Values from experiment

## NdSI (SmSI type, R-3m, hexagonal axes, 18 atoms per cell)
Measured results
unit cell volume: 599.2 Å³, or 33.29 Å³ per atom

## Cd3Mg (P63/mmc, Z = 2, powder, 298 K, ordered, annealed and aged, X-ray diffraction)
Measured results
unit cell volume: 169.8 Å³, or 21.22 Å³ per atom

## C8H8BiCl3N4 (P-1, Z = 2, 100 K, diffraction)
Measured results
unit cell volume: 637.7 Å³, or 13.29 Å³ per atom

## ZnAl2S4 (H1_1 spinel, Fd-3m, 56 atoms per cell)
Measured results
unit cell volume: 991 Å³, or 17.70 Å³ per atom

## NaMnCl3 (R-3, hexagonal axes, Z = 6, diffraction)
Measured results
unit cell volume: 700.8 Å³, or 23.36 Å³ per atom

## FeRh (CsCl type, Pm-3m, Z = 1)
Measured results
unit cell volume: 26.54 Å³, or 13.27 Å³ per atom

## KSb4F13 (I-4, 36 atoms per cell, X-ray diffraction)
Measured results
unit cell volume: 591 Å³, or 16.42 Å³ per atom

## FeS (P4/nmm, 4 atoms per cell, powder X-ray diffraction)
Measured results
unit cell volume: 68.18 Å³, or 17.05 Å³ per atom

## C10H9NOS (P-1, Z = 2, 100 K, diffraction)
Measured results
unit cell volume: 423.6 Å³, or 9.63 Å³ per atom

## K2Zn2(SO4)3 (langbeinite, cubic, P213, Z = 4)
Measured results
unit cell volume: 977.7 Å³, or 12.86 Å³ per atom

## La2GeI2 (P-3m1, Z = 1, diffraction)
Measured results
unit cell volume: 186.5 Å³, or 37.29 Å³ per atom

## Na4Hf2Ge3O12 (R-3c, hexagonal axes, 126 atoms per cell, diffraction)
Measured results
unit cell volume: 1643 Å³, or 13.04 Å³ per atom

## NiSi2 (C1, Fm-3m, Z = 4)
Measured results
unit cell volume: 157.5 Å³, or 13.12 Å³ per atom

## CoH6C2O6 (P21/c, 60 atoms per cell, 100 K, diffraction)
Measured results
unit cell volume: 566.5 Å³, or 9.44 Å³ per atom

## C9H12O (P-1, 44 atoms per cell, 233 K, diffraction)
Measured results
unit cell volume: 381.2 Å³, or 8.66 Å³ per atom

## Na3H5Se4O16 (P-1, Z = 1, diffraction)
Measured results
unit cell volume: 343.7 Å³, or 12.28 Å³ per atom

## Sc2Cl2C (Ta2S2C type, P-3m1, 5 atoms per cell, X-ray diffraction)
Measured results
unit cell volume: 88.66 Å³, or 17.73 Å³ per atom

## SrFeSnP3O12 (R-3, hexagonal axes, Z = 6, diffraction)
Measured results
unit cell volume: 1397 Å³, or 12.94 Å³ per atom

## La2Co3 (Cmce, Z = 4, diffraction)
Measured results
unit cell volume: 391.8 Å³, or 19.59 Å³ per atom

## CeRhSb (Pnma, Z = 4)
Measured results
unit cell volume: 269.1 Å³, or 22.43 Å³ per atom

## TiFe2 (MgZn2 type, P63/mmc, 12 atoms per cell, X-ray diffraction)
Measured results
unit cell volume: 155.1 Å³, or 12.92 Å³ per atom

## Ca2SiO4 (P21/c, Z = 4, diffraction)
Measured results
unit cell volume: 346.5 Å³, or 12.38 Å³ per atom

## CsNiCl3 (P63/mmc, Z = 2, 100 K, diffraction)
Measured results
unit cell volume: 259.3 Å³, or 25.93 Å³ per atom

## MoSCl3 (Pnma, Z = 16, 293 K, diffraction)
Measured results
unit cell volume: 2023 Å³, or 25.29 Å³ per atom